First-principles data

r²SCAN run on monoclinic SrCs2P2O7 (C2/c) finished: electron effective mass along a direction 12° from the reciprocal axis c* = 0.41 m_e, m_e* at 12° from a = 0.50 m_e, m_e* along b = 0.52 m_e
HSE06 run on orthorhombic CdAg2Cl5 (Cmcm) finished: calculated band gap = 0.00 eV
r²SCAN run on MgZr3N4 (I4/mmm) finished: partial DOS of Zr 4d states at E_F per eV and Zr atom = 0.45, partial DOS of N 2p states at E_F per eV and N atom = 0.091
r²SCAN run on monoclinic In4As2NP (Cm), +1% uniaxial strain along [001] finished: strain energy = 0.583 meV per atom, uniaxial tensile stress (negative in compression) = 0.794 GPa
r²SCAN run on triclinic Cu3Mo2O10H2 (P-1) finished: Cu-projected mean phonon frequency = 196 1/cm, Mo-projected mean phonon frequency = 292 1/cm, O-projected mean phonon frequency = 438 1/cm, H-projected mean phonon frequency = 1676 1/cm
G0W0 with spin-orbit coupling run on SrAg2SiS4 (I222) finished: calculated band gap = 1.90 eV; vs lab value: SrAg2SiS4 (tetragonal, I-42m): band gap = 2.08 eV
r²SCAN run on LaMg4Ga3 (P4/mmm) finished: (1/ρ)(dρ/dT) at room temperature = 0.36 % per K, resistivity ρ at T = 77 K = 2.5 μΩ cm, ρ_wire (8 nm, 300 K, best of three axes) = 29 μΩ cm, current-weighted MFP at room temperature = 14 nm, Drude momentum relaxation time at room temperature = 16 fs, κ_e (Wiedemann–Franz, 300 K) = 48 W/(m K)
HSE06 run on orthorhombic dimolybdenum pentoxide (Pmmn) finished: calculated minimum direct band gap = 1.78 eV
r²SCAN run on hexagonal Mn3BaGe2 (P63/mmc) finished: elastic stiffness C11 = 105 GPa, elastic stiffness C12 = 54.7 GPa, elastic stiffness C13 = 24.8 GPa, elastic stiffness C33 = 103 GPa, elastic stiffness C44 = 34.5 GPa
r²SCAN run on tetragonal SnLi2N2 (I-42d) finished: volume per atom = 11.8 A^3/atom
r²SCAN run on K3Hg2SbO6 (C2/m) finished: shortest Sb–O bond length = 1.94 angstrom, shortest Hg–O bond length = 2.08 angstrom, shortest K–O bond length = 2.60 angstrom
r²SCAN run on orthorhombic PdV3 (Cmmm) finished: optical absorption per unit volume of a small spherical particle in water between 400 and 700 nm = 11 μm²/μm³, optical absorption per unit volume of a small spherical particle in water between 700 and 1350 nm = 3.8 μm²/μm³
r2SCAN with spin–orbit coupling run on trigonal Ag2SrTe2 (P-3m1) finished: Seebeck tensor component S_aa at 600 K without doping = -545 μV/K, Seebeck tensor component S_aa at 900 K without doping = -360 μV/K, undoped c-axis Seebeck coefficient at 600 K = -655 μV/K, undoped c-axis Seebeck coefficient at 900 K = -392 μV/K
r2SCAN+U run on triclinic CrAgF6 (P-1), at 300 K finished: phonon frequency below which 50% of the heat is carried = 47 1/cm, phonon frequency below which 90% of the heat is carried = 172 1/cm
MS2 run on orthorhombic bismuth zinc oxyborate (Pba2) finished: length of lattice vector a = 10.796 angstrom, b lattice parameter = 10.962 angstrom, lattice constant c = 4.893 angstrom; vs lab value: a = 10.823, b = 11.016, c = 4.884 Å (293 K, diffraction, on the paper's own axes)
SevenNet-l3i5 (machine-learned potential) run on CaLa2TiO6 (R3) finished: lowest q = 0 optical phonon frequency ν_opt (minus sign if imaginary) = 92.78 1/cm
HSE06 run on glassy Y2O3, C interstitial defect, mean over sites (remark: this method failed its lab check; a learned potential made the glass) finished: (3-/4-) charge transition level above the VBM = 3.85 eV, (3-/4-) charge transition level below the CBM = 1.30 eV, (4+/2+) charge transition level above the VBM = 2.67 eV, (4+/2+) charge transition level below the CBM = 2.49 eV, (2+/0) charge transition level above the VBM = 3.65 eV, (2+/0) charge transition level below the CBM = 1.51 eV
r²SCAN run on orthorhombic Ga2Cd2HgAs2Se2S (Imm2) finished: volume per atom = 25.6 A^3/atom
r2SCAN+rVV10 run on amorphous In37Hf25Ga20Zn18 oxide (remark: a learned potential made the glass; this method failed its lab check; its conductivities tend to be low) finished: Allen-Feldman thermal conductivity at room temperature = 0.776 W/(m K), heat diffusivity at room temperature = 0.306 mm²/s
r²SCAN run on orthorhombic CoWB3 (Cmcm) finished: bulk modulus = 335 GPa
r2SCAN+U+rVV10 run on triclinic Ni2CuBr6 (P-1) finished: m_e* = 7.20 m_e
r2SCAN+rVV10 shifted to the HSE06 gap run on triclinic C18H18GeSn (P-1) finished: energy at which direct absorption first reaches 1 per micrometre = 4.99 eV, calculated energy difference ΔE (absorption onset minus band gap) = 0.04 eV, energy at which direct absorption first reaches 10 per micrometre = 5.15 eV, 589 nm absorption coefficient due to k-conserving transitions = 0.00 per μm, limiting efficiency of a 0.5-micrometre-thick solar cell based on the direct absorption spectrum = 0.0 %
r²SCAN run on monoclinic Sm2C3N6 (100) (C2/m), N-terminated, with C beneath, from the bulk band edges (remark: 4f levels left out) finished: valence band maximum below the vacuum level = 5.75 eV
HSE06 run on C17H16ClNO (P21) finished: calculated minimum direct band gap = 4.10 eV, calculated E_g (with SOC) = 3.94 eV
r²SCAN run on Sr5CrN5 (C2/m) finished: elastic stiffness C44 = 15.0 GPa, elastic stiffness C55 = 26.3 GPa, elastic stiffness C66 = 37.8 GPa, elastic stiffness C15 = 1.1 GPa, elastic stiffness C25 = -2.5 GPa, elastic stiffness C35 = 7.3 GPa
r²SCAN run on monoclinic barium thiocyanate (C2/c) finished: valence-band separation E_v1 − E_v2 = 0.00 eV
r²SCAN run on tetragonal Ir5Hf4Y (P4/mmm) (remark: elastically unstable) finished: ρ_calc = 16.2 g/cc
r2SCAN+rVV10 with HSE06 band edges run on triclinic TiCuPSe5 (P-1), Mg-for-Cu substitution, site 2i at 0.04 0.35 0.37 finished: number of unpaired electrons (q = +1) = 0.00, number of unpaired electrons (q = 0) = 1
rev-vdW-DF2 run on PtTe (R-3m) finished: density of states within about 0.2 eV of the Fermi energy = 0.514 states/eV per atom, avg. Fermi velocity v_F = 7.228 10⁵ m/s
r²SCAN run on orthorhombic GaMn2Y6 (Immm) finished: partial DOS of Y 4d states at E_F per eV and Y atom = 0.78, partial DOS of Mn 3d states at E_F per eV and Mn atom = 0.56, partial DOS of Ga 4s states at E_F per eV and Ga atom = 0.017, partial DOS of Ga 4p states at E_F per eV and Ga atom = 0.29
HSE06 run on monoclinic Al2MnO5 (C2/c) finished: Young's modulus calculated with HSE06 = 352 GPa, modulus of rigidity from HSE06 = 141 GPa, K_HSE06 = 235 GPa, maximum Young's modulus E_max = 409 GPa
r²SCAN run on orthorhombic Ga3ZnON3 (010) (Pmn21) finished: valence band maximum below the vacuum level = 5.66 eV